Cr3Zn2N in P4132 was studied in r2SCAN, where its nitrogen site moment equals -0.07 Bohr magnetons.
ZrN (100) (Fm-3m) deposited on CdGeAs2 (110) (I-42d) was studied in r²SCAN+rVV10 with HSE06 band edges (remark: this method failed a lab check: a barrier's change between two metals on one substrate), where its barrier height Φ_Bn equals -0.12 eV and its barrier height Φ_Bp equals 0.58 eV.
Within r2SCAN, AlB2-type ScB2 in P6/mmm (+1.6% biaxial strain in the (0001) plane) is found to have a volume per atom of 10 Å³/atom. In the lab, unstrained ScB2 (P6/mmm) shows a volume of 10.08 Å³/atom (diffraction).
Within r²SCAN with HSE06's shift, In2O3-GeO2 glass (molar ratio 77:23) (remark: a learned potential made the glass) is found to have a refractive index at 633 nm of 2.088.
CuPd2O5 in C2/c was studied in r²SCAN+U, where its depth of the other spin channel's band edge below the valence band maximum equals 0.21 eV and its spin splitting between the conduction band edges equals 0.04 eV.
Within r²SCAN+rVV10, RbNaCaCl4 in Imma is found to have a magnitude of the Na quadrupole coupling constant of 2.61 MHz, a max. NQR freq. (Na) of 1.33 MHz, a main component V_zz of the EFG tensor at Ca of -1.93 ×10²¹ V/m², an EFG asymmetry parameter η at the Ca site of 0.08, a magnitude of the Ca quadrupole coupling constant of 1.90 MHz and a max. NQR freq. (Ca) of 0.408 MHz.
Within HSE06, substitutional tin on the zirconium site in polar orthorhombic zirconium dioxide is found to have an E(0/−2) - E_VBM of 4.33 eV and an E_CBM - E(0/−2) of 1.18 eV.
Si0.44C0.21H0.35 glass (mass density 1.864 g cm⁻³) was studied in r²SCAN+rVV10 (remark: a learned potential made the glass; the alloy has partly unmixed), where its glass-limit thermal conductivity at room temperature from Cahill's formula equals 1.1 W/m·K, its κ_min (Cahill-Pohl, high-T limit) equals 1.4 W/m·K, its longitudinal sound velocity equals 6.34 km/s and its transverse elastic wave velocity equals 3.78 km/s.
In2CO in I-42d was studied in PBEsol, where its D(E) averaged from about 0.2 eV below to about 0.2 eV above E_F equals 0.122 states/eV per atom, its isotropic shear modulus μ (Hill approximation) equals 40.28 GPa, its VRH Young's modulus equals 108.1 GPa, its elastic stiffness constant C11 equals 131.6 GPa, its elastic stiffness constant C12 equals 102.8 GPa and its elastic stiffness constant C13 equals 97.70 GPa.
Within r²SCAN + spin-orbit coupling, Zr8VSn2 in Immm is found to have a m_orb(V) for M ∥ b of -0.032 Bohr magnetons and an orbital moment per V atom (M ∥ a) of -0.030 Bohr magnetons.
BiAl2S4 in P4/nnc (at 600 K) was studied in r2SCAN, where its frequency at which the normalised accumulated lattice thermal conductivity reaches 50% equals 35 1/cm and its frequency at which the normalised accumulated lattice thermal conductivity reaches 90% equals 243 1/cm.
Gd2O2(CN2) in P-3m1 was studied in r2SCAN, where its B_0 equals 124 GPa.
HfNbMoZn in P4mm was studied in r2SCAN, where its absorptive part of the interband relative permittivity at 0.5 eV equals 53, its absorptive part of the interband relative permittivity at 0.75 eV equals 40, its absorptive part of the interband relative permittivity at 1 eV equals 34, its absorptive part of the interband relative permittivity at 1.25 eV equals 29, its absorptive part of the interband relative permittivity at 1.5 eV equals 29 and its absorptive part of the interband relative permittivity at 2 eV equals 24.
Within LDA, Ag5Cu in Pmmm is found to have a lowest Γ-point phonon frequency excluding acoustic modes (imaginary reported as negative) of 52.55 1/cm.
The (101) face of KIn3 in I-4m2 was studied in r2SCAN (remark: may be polar), where its E_surf equals 0.3 J/m².
MgScCrS4 in Imma was studied in r2SCAN, where its root-mean-square displacement of magnesium atoms along a at 298 K equals 0.095 angstrom, its b-axis RMS displacement of Mg at 298 K equals 0.100 angstrom, its u_rms,∥c(Mg, 298 K) equals 0.096 angstrom, its root-mean-square displacement of scandium atoms along a at 298 K equals 0.098 angstrom, its b-axis RMS displacement of Sc at 298 K equals 0.090 angstrom and its u_rms,∥c(Sc, 298 K) equals 0.096 angstrom.
Within r2SCAN, AgCuGa2Se4 in I-4 is found to have an elastic tensor component C16 of 0.6 GPa.
ZrFe4Al8 in I4/mmm (double counting: fixed, bands: r2scan, kelvin: 600) was studied in r²SCAN+DMFT at 600 K with a fixed double counting, paramagnetic, where its E_g (DMFT, paramagnetic) equals 0.0 eV, its largest long-time local moment (z component, paramagnetic DMFT) equals 0.90 Bohr magnetons and its max. local √⟨m_z²⟩ (DMFT) equals 1.84 Bohr magnetons.
Within r²SCAN with HSE06 band edges, substitutional lithium on the magnesium site in strontium magnesium molybdate (Sr2MgMoO6) in I4/m (remark: further charges may be stable) is found to have a no. of unpaired e⁻ (charge +2) of 1 and a no. of unpaired e⁻ (charge -1) of 0.00.
F-43m GaAs(111)B on F-43m AlP(111)A, fit 3 was studied in r²SCAN+rVV10 with HSE06 band edges (remark: not checked against measurements), where its valence band discontinuity ΔE_v (positive if higher in GaAs) equals 1.30 eV.
Within r²SCAN+rVV10, a Pt3Te4 (0001) (R-3m)/YF3 (101) (Pnma) stack is found to have a shortest nearest-neighbor distance across the interface of 3.03 angstrom and an interfacial dipole of -0.32 eV.
Within HSE06, substitutional tungsten on the tantalum site in Sr3Ta6Si4O26 in P-62m (remark: further charges may be stable) is found to have an E(+1/0) - E_VBM of 3.63 eV, an E_CBM - E(+1/0) of 1.08 eV, an E(0/−1) - E_VBM of 4.30 eV and an E_CBM - E(0/−1) of 0.41 eV.
Within r2SCAN, Dy3GaO6 in Cmc21 is found to have a hole effective mass along c of 0.82 m_0, a b-axis hole mass m_h,b of 8.7 m_0 and a hole effective mass along a of 12 m_0.
Within PBEsol, LaMg2Bi2 in P-3m1 is found to have a volume per atom of 30 Å³/atom.
BaAgAuSb2 in P4/nmm was studied in HSE06, where its calculated band-gap energy (incl. SOC) equals 0.00 eV.
Sr2LaF7 in P3m1 was studied in r2SCAN, where its maximum longitudinal piezoelectric stress coefficient equals 0.70 C/m2, its longitudinal d_max equals 12.5 pC/N, its maximum shear piezoelectric response d_shear equals 24.6 pC/N, its unsigned hydrostatic piezo coefficient d_h equals 3.9 pC/N, its maximum g_33 over all directions equals 111 mV m/N and its highest thickness coupling coefficient k_t² equals 3.7 %.
A sheet of RuI3 in R-3 (1 layer) was studied in optB88-vdW, where its cleavage energy E_cl equals 0.3 J/m².
Within r2SCAN, 2H-YCuO2 in P63/mmc is found to have a hole Fröhlich polaron binding energy of 225 meV and an electron Fröhlich polaron binding energy of 95 meV.
The (100) surface of Pt3Ni in I4/mmm (3.8 Å film) was studied in PBEsol+DMFT, where its largest paramagnetic-state d-shell local moment at long times equals 0.653 Bohr magnetons and its maximum short-time (τ = 0) d-shell moment equals 1.058 Bohr magnetons.
Within r²SCAN+rVV10, Sb2AsSe2 in C2/m is found to have an effective electron mass at 6° to the a direction of 0.070 m_0, an effective electron mass at 6° to the ab-plane normal of 0.97 m_0 and an electron effective mass along [010] of 1.1 m_0.
ZrVO4 in P2/c (treated as non-magnetic) was studied in r2SCAN, where its volume per atom equals 10 Å³/atom.
Within r²SCAN shifted to the HSE06 gap, K2TiF8 in C2/m is found to have a refractive index n (λ → ∞) of 1.45, an ε_inf of 2.11, a refractive index at 589 nm of 1.46, a long-wavelength birefringence of 0.104, a Δn(589 nm) of 0.113 and a reciprocal dispersive power of 54.